Task: estimate the r2SCAN+rVV10 result for rhenium fluoride (ReF5) [C2/c].
Answer: avg. Bader vol. (Re) 10.1 Å3 and avg. Bader vol. (F) 13.6 Å3

Q: What does r²SCAN give for ZrIrZn11 [C2/m]?
A: The hyperbolic bandwidth is 0.00 eV and the average interband ε₂ between 800 and 2500 nm is 50.

Task: estimate the HSE06 + SOC result for electron carriers in CuBiOS [P4/nmm].
Answer: Seebeck coefficient at 900 K and a carrier concentration of 1e+18 cm⁻³ -500 μV/K, Seebeck coefficient at 900 K and a carrier concentration of 1e+19 cm⁻³ -358 μV/K, Seebeck coefficient at 900 K and a carrier concentration of 1e+20 cm⁻³ -197 μV/K and Seebeck coefficient at 900 K and a carrier concentration of 1e+21 cm⁻³ -96 μV/K

Task: estimate the r2SCAN+rVV10 result for trigonal Bi2Mg3.
Answer: largest phonon frequency in the Brillouin zone 282 cm^-1, highest longitudinal-optic mode frequency at the Brillouin zone centre 243 cm^-1, centroid of the phonon DOS 135 cm^-1, Debye characteristic temperature from the first moment of the phonon spectrum 260 K, width of the largest phonon bandgap 14 cm^-1 and energy of zero-point lattice vibrations 25.2 meV atom⁻¹
When Bi2Mg3 (P-3m1) is measured, the Debye temperature is 175 K (single crystal, calorimetric, T^3 term of low-temperature heat capacity).

Task: estimate the r²SCAN result for strontium aluminum oxide (Sr2Al2O5) [P4/mmm].
Answer: CBM effective mass 0.49 m_0

Task: estimate the r²SCAN result for FeCoNi2 intermetallic [P4/mmm].
Answer: K_0 210 GPa

Task: estimate the r²SCAN result for zirconium platinum germanide (Zr6PtGe2) [P-62m].
Answer: average Zr Bader charge 1.07 e, average Pt Bader charge -2.58 e and average Ge Bader charge -1.92 e

Task: estimate the r2SCAN+rVV10 result for lithium thallium aluminum telluride (Li2TlAlTe4) [I-4].
Answer: E_form -0.7 eV per atom

Q: What does r²SCAN give for Hf3NbPd2 intermetallic [P4/mmm]?
A: The Nb-site V_zz is 11.6 ×10²¹ V/m², the η_Q(Nb) is 0.00, the abs(C_Q) for Nb is 89.7 MHz, the highest-frequency Nb NQR line is 14.9 MHz, the Pd-site V_zz is -6.34 ×10²¹ V/m² and the η_Q(Pd) is 0.00.

Q: What does r²SCAN give for Au2Zn4Sn [P42/mnm]?
A: The ρλ figure of merit along the worst transport axis is 14.4 ×10⁻¹⁶ Ω m².

Task: estimate the PBEsol result for a neutral platinum vacancy in BaPtBi intermetallic [P-6m2] (24-atom supercell, referenced to the pure elements).
Answer: defect formation energy 0.6 eV

Q: What does r2SCAN with HSE06 band edges give for a native gallium interstitial in hexagonal Ga2S3 [P61] (at the chemical potential limit most favorable to the defect)?
A: The energy of formation for net charge -3 with the electron chemical potential at the VBM is 11.75 eV.